First-principles data

calcite-type AlBO3 (R-3c, rhombohedral) was studied in a learned potential, Reuss's bound at 300 K, on a structure that the potential relaxed and DFT didn't, where its Reuss bulk modulus at 300 K by a learned potential equals 218.2 GPa. Experiment gives AlBO3 (R-3c) a bulk modulus of 207.2 GPa (synchrotron powder XRD in a diamond anvil cell at room temperature).